Calculated properties

In experiments on La2GeI2 (P-3m1), the volume is 37.29 Å³/atom (diffraction).
Task: estimate the r²SCAN+rVV10 result for La₂GeI₂ (P-3m1).
Answer: cell volume per atom 37.7 Å3/atom

Q: What does r²SCAN+rVV10 give for Lu₂SnTe₄ (Pnma)?
A: The cell volume per atom is 32.0 Å3/atom.

Task: estimate the r²SCAN+D3(BJ) result for BePbCTe (I2₁2₁2₁).
Answer: electronic DOS in a window of about ±0.2 eV centered on the Fermi energy 0.362 states/eV per atom

Q: What does DFT (r2SCAN) give for ordered Ge₀.₅Si₀.₅O₂ (P2/c) (biaxially strained by +2% in the (001) plane) (remark: doubtful)?
A: The mh* (harmonic average over directions) is 1.383 m0.